{"formula": "Y2ZnAl", "sg": "P4/mmm, No. 123", "xc": "PET-OMAD-S (machine-learned potential)", "shear modulus (Hill average) [GPa]": 34.50, "Young's modulus (Hill average) [GPa]": 86.85, "elastic constant C11 [GPa]": 83.77, "elastic constant C12 [GPa]": 45.70, "elastic constant C13 [GPa]": 49.64, "elastic constant C33 [GPa]": 82.64}
{"formula": "RbLiZn3O4", "sg": "Cm, No. 8", "xc": "SevenNet-l3i5+D3(BJ) (machine-learned potential)", "shear modulus (Hill average) [GPa]": 37.27, "Young's modulus (Hill average) [GPa]": 97.52, "Poisson's ratio (Hill average)": 0.308, "longitudinal speed of sound in a polycrystal [km/s]": 5.157, "transverse speed of sound in a polycrystal [km/s]": 2.716, "elastic Debye temperature [K]": 385.8}
{"formula": "BaTaO3", "sg": "Pm-3m, No. 221", "xc": "PET-OMAD-S (machine-learned potential)", "shear modulus (Hill average) [GPa]": 95.01, "Young's modulus (Hill average) [GPa]": 244.7, "elastic constant C11 [GPa]": 377.8, "elastic constant C12 [GPa]": 99.60, "elastic constant C44 [GPa]": 73.30, "highest zone-centre vibration of the computed cell [cm⁻¹]": 749.7}
{"formula": "strontium telluride", "sg": "P63/mmc, No. 194", "xc": "GGA-PBEsol", "shear modulus (Hill average) [GPa]": 20.39, "Young's modulus (Hill average) [GPa]": 51.30, "elastic constant C11 [GPa]": 55.21, "elastic constant C12 [GPa]": 25.55, "elastic constant C13 [GPa]": 20.78, "elastic constant C33 [GPa]": 75.11}
{"formula": "MgSc2Au4In", "sg": "R-3m", "xc": "PET-OMAD-S (machine-learned potential)", "shear modulus (Hill average) [GPa]": 34.71, "Young's modulus (Hill average) [GPa]": 93.83, "elastic constant C11 [GPa]": 168.5, "elastic constant C12 [GPa]": 82.58, "elastic constant C13 [GPa]": 68.73, "elastic constant C33 [GPa]": 172.7}
{"formula": "Ba3Sb2P", "sg": "P-62m", "xc": "MACE-MPA-0 (machine-learned potential)", "shear modulus (Hill average) [GPa]": 16.19, "Young's modulus (Hill average) [GPa]": 41.44, "elastic constant C11 [GPa]": 51.07, "elastic constant C12 [GPa]": 23.77, "elastic constant C13 [GPa]": 20.41, "elastic constant C33 [GPa]": 51.56}
{"formula": "Li2AgSbS4", "sg": "I-42m, No. 121", "xc": "MACE-MPA-0 (machine-learned potential)", "shear modulus (Hill average) [GPa]": 13.29, "Young's modulus (Hill average) [GPa]": 35.02, "elastic constant C11 [GPa]": 44.50, "elastic constant C12 [GPa]": 30.23, "elastic constant C13 [GPa]": 26.67, "elastic constant C33 [GPa]": 36.25}
{"formula": "AuIrTe2", "sg": "R-3m, No. 166", "xc": "GGA-PBEsol", "shear modulus (Hill average) [GPa]": 23.85, "Young's modulus (Hill average) [GPa]": 65.67, "elastic constant C11 [GPa]": 119.2, "elastic constant C12 [GPa]": 48.88, "elastic constant C13 [GPa]": 68.22}
{"formula": "MgLaNi2Ga2", "sg": "P-3m1", "xc": "SevenNet-l3i5 (machine-learned potential)", "shear modulus (Hill average) [GPa]": 31.22, "Young's modulus (Hill average) [GPa]": 83.49, "elastic constant C11 [GPa]": 151.1, "elastic constant C12 [GPa]": 74.98, "elastic constant C13 [GPa]": 58.31, "elastic constant C33 [GPa]": 103.9}
{"formula": "C2H8AtN", "sg": "C2/m", "xc": "PET-MAD-S 1.6+D3(BJ) (machine-learned potential)", "remark": "doubtful: it relaxed to a cell whose proportions differ from the given one's by over 8%", "shear modulus (Hill average) [GPa]": 6.65, "Young's modulus (Hill average) [GPa]": 16.15, "Poisson's ratio (Hill average)": 0.215}
{"formula": "Ti3TaSn2", "sg": "P-3m1, No. 164", "xc": "PET-MAD-S 1.6 (machine-learned potential)", "shear modulus (Hill average) [GPa]": 62.34, "Young's modulus (Hill average) [GPa]": 161.5, "elastic constant C11 [GPa]": 228.6, "elastic constant C12 [GPa]": 108.7, "elastic constant C13 [GPa]": 58.64, "elastic constant C33 [GPa]": 275.6}
{"formula": "RbAuS2", "sg": "P4/mbm, No. 127", "xc": "GGA-PBEsol", "shear modulus (Hill average) [GPa]": 13.18, "Young's modulus (Hill average) [GPa]": 33.88, "elastic constant C11 [GPa]": 35.16, "elastic constant C12 [GPa]": 14.25, "elastic constant C13 [GPa]": 12.94, "elastic constant C33 [GPa]": 112.0}
{"formula": "Ni2Al3", "sg": "P-3m1, No. 164", "case": "at the lattice parameters of Rh2Al3", "lab value": "unstrained Ni2Al3 (P-3m1): Young's modulus 229 GPa (nanoindentation)", "xc": "PET-OMat-S (machine-learned potential)", "shear modulus (Hill average) [GPa]": 61.67, "Young's modulus (Hill average) [GPa]": 144.2, "elastic constant C11 [GPa]": 152.6, "elastic constant C12 [GPa]": 40.24, "elastic constant C13 [GPa]": 28.28, "elastic constant C33 [GPa]": 156.3}
{"formula": "BeMg4SSe4", "sg": "R3m, No. 160", "xc": "PET-OMat-S (machine-learned potential)", "shear modulus (Hill average) [GPa]": 17.96, "Young's modulus (Hill average) [GPa]": 48.08, "elastic constant C11 [GPa]": 75.18, "elastic constant C12 [GPa]": 36.53, "elastic constant C13 [GPa]": 32.31, "elastic constant C33 [GPa]": 97.10}
{"formula": "Ti6PdIn", "sg": "Pm-3, No. 200", "xc": "GGA-PBEsol", "shear modulus (Hill average) [GPa]": 52.19, "Young's modulus (Hill average) [GPa]": 138.3, "elastic constant C11 [GPa]": 224.1, "elastic constant C12 [GPa]": 86.21, "elastic constant C44 [GPa]": 43.27, "Poisson's ratio (Hill average)": 0.326}
{"formula": "Ba2Ir2Al7Tl", "sg": "P2/m", "xc": "GGA-PBEsol", "shear modulus (Hill average) [GPa]": 33.56, "Young's modulus (Hill average) [GPa]": 85.25, "Poisson's ratio (Hill average)": 0.270, "longitudinal speed of sound in a polycrystal [km/s]": 3.980, "transverse speed of sound in a polycrystal [km/s]": 2.234, "elastic Debye temperature [K]": 265.6}
{"formula": "Cs2MgI4", "sg": "I4/mmm, No. 139", "xc": "GGA-PBEsol", "shear modulus (Hill average) [GPa]": 4.90, "Young's modulus (Hill average) [GPa]": 13.10, "elastic constant C11 [GPa]": 26.49, "elastic constant C12 [GPa]": 5.58, "elastic constant C13 [GPa]": 7.62, "elastic constant C33 [GPa]": 26.15}
{"formula": "Zn7SeTe6", "sg": "R3m, No. 160", "xc": "Stillinger-Weber (force field)", "shear modulus (Hill average) [GPa]": 22.70, "Young's modulus (Hill average) [GPa]": 60.15, "elastic constant C11 [GPa]": 88.93, "elastic constant C12 [GPa]": 43.03, "elastic constant C13 [GPa]": 39.85, "elastic constant C33 [GPa]": 93.09}
{"formula": "Sc2Te", "sg": "P63/mmc", "xc": "PET-MAD-S 1.6 (machine-learned potential)", "shear modulus (Hill average) [GPa]": 31.66, "Young's modulus (Hill average) [GPa]": 80.16, "elastic constant C11 [GPa]": 85.03, "elastic constant C12 [GPa]": 30.41, "elastic constant C13 [GPa]": 44.05, "elastic constant C33 [GPa]": 120.5}
{"formula": "Sc2NbSiO7", "sg": "Cm", "xc": "GGA-PBEsol", "shear modulus (Hill average) [GPa]": 48.41, "Young's modulus (Hill average) [GPa]": 129.6, "Poisson's ratio (Hill average)": 0.338, "longitudinal speed of sound in a polycrystal [km/s]": 7.169, "transverse speed of sound in a polycrystal [km/s]": 3.544, "elastic Debye temperature [K]": 508.4}
{"formula": "LaPt3P", "sg": "P4mm, No. 99", "xc": "PET-MAD-S 1.6 (machine-learned potential)", "shear modulus (Hill average) [GPa]": 45.90, "Young's modulus (Hill average) [GPa]": 124.5, "elastic constant C11 [GPa]": 205.6, "elastic constant C12 [GPa]": 94.45, "elastic constant C13 [GPa]": 120.5, "elastic constant C33 [GPa]": 223.1}
{"formula": "Sc2ZnAl3", "sg": "Pmm2, No. 25", "xc": "MACE-MPA-0 (machine-learned potential)", "shear modulus (Hill average) [GPa]": 67.11, "Young's modulus (Hill average) [GPa]": 156.2, "Poisson's ratio (Hill average)": 0.164, "longitudinal speed of sound in a polycrystal [km/s]": 6.800, "transverse speed of sound in a polycrystal [km/s]": 4.311, "elastic Debye temperature [K]": 537.6}
{"formula": "Ag2PbSiS2Se2", "sg": "Fmm2", "xc": "PET-OMAD-S (machine-learned potential)", "shear modulus (Hill average) [GPa]": 14.14, "Young's modulus (Hill average) [GPa]": 38.74, "Poisson's ratio (Hill average)": 0.370, "longitudinal speed of sound in a polycrystal [km/s]": 3.433, "transverse speed of sound in a polycrystal [km/s]": 1.560, "elastic Debye temperature [K]": 181.4}
{"formula": "BaMgAg2In", "sg": "I-4m2, No. 119", "xc": "PET-MAD-S 1.6 (machine-learned potential)", "shear modulus (Hill average) [GPa]": 13.46, "Young's modulus (Hill average) [GPa]": 36.84, "elastic constant C11 [GPa]": 60.87, "elastic constant C12 [GPa]": 35.82, "elastic constant C13 [GPa]": 42.75, "elastic constant C33 [GPa]": 57.12}
{"formula": "Zr6FeSb2", "sg": "P-62m, No. 189", "xc": "MACE-MPA-0 (machine-learned potential)", "shear modulus (Hill average) [GPa]": 56.43, "Young's modulus (Hill average) [GPa]": 145.2, "elastic constant C11 [GPa]": 183.7, "elastic constant C12 [GPa]": 84.96, "elastic constant C13 [GPa]": 79.50, "elastic constant C33 [GPa]": 164.7}
{"formula": "CsRb3TlBr5", "sg": "P1, No. 1", "xc": "HSE12s", "shear modulus (Hill average) [GPa]": 6.31, "Young's modulus (Hill average) [GPa]": 16.19, "highest zone-centre vibration of the computed cell [cm⁻¹]": 99.36, "energy of mixing from Cs4TlBr5 and Rb4TlBr5 in the I4 structure [meV/atom]": 3.608, "Poisson's ratio (Hill average)": 0.284, "longitudinal speed of sound in a polycrystal [km/s]": 2.325}
{"formula": "VSi2O6", "sg": "C2/c", "xc": "CHGNet 0.3.0 (machine-learned potential)", "shear modulus (Hill average) [GPa]": 27.88, "Young's modulus (Hill average) [GPa]": 74.23, "Poisson's ratio (Hill average)": 0.331, "longitudinal speed of sound in a polycrystal [km/s]": 5.885, "transverse speed of sound in a polycrystal [km/s]": 2.955, "elastic Debye temperature [K]": 434.2}
{"formula": "Ag3AuO6", "sg": "P1", "xc": "GGA-PBEsol", "shear modulus (Hill average) [GPa]": 37.04, "Young's modulus (Hill average) [GPa]": 97.83, "Poisson's ratio (Hill average)": 0.321, "longitudinal speed of sound in a polycrystal [km/s]": 4.147, "transverse speed of sound in a polycrystal [km/s]": 2.131}
{"formula": "ScHfSnN", "sg": "P-6m2, No. 187", "xc": "SevenNet-0 (machine-learned potential)", "shear modulus (Hill average) [GPa]": 43.80, "Young's modulus (Hill average) [GPa]": 119.1, "elastic constant C11 [GPa]": 216.7, "elastic constant C12 [GPa]": 114.6, "elastic constant C13 [GPa]": 115.3, "elastic constant C33 [GPa]": 162.8}
{"formula": "TaZrCrMo3", "sg": "R3m", "xc": "HSE", "shear modulus (Hill average) [GPa]": 75.77, "Young's modulus (Hill average) [GPa]": 204.9, "elastic constant C11 [GPa]": 347.8, "elastic constant C12 [GPa]": 177.3, "elastic constant C13 [GPa]": 173.4, "elastic constant C33 [GPa]": 336.6}
{"formula": "B4NP2As", "sg": "P3m1, No. 156", "xc": "GFN1-xTB (tight binding)", "shear modulus (Hill average) [GPa]": 112.6, "Young's modulus (Hill average) [GPa]": 281.4, "elastic constant C11 [GPa]": 323.6, "elastic constant C12 [GPa]": 141.9, "elastic constant C13 [GPa]": 69.84, "elastic constant C33 [GPa]": 482.6}
{"formula": "Sr2AuO2Br", "sg": "R-3m", "xc": "BLYP", "shear modulus (Hill average) [GPa]": 16.86, "Young's modulus (Hill average) [GPa]": 44.73, "elastic constant C11 [GPa]": 72.08, "elastic constant C12 [GPa]": 34.86, "elastic constant C13 [GPa]": 24.75}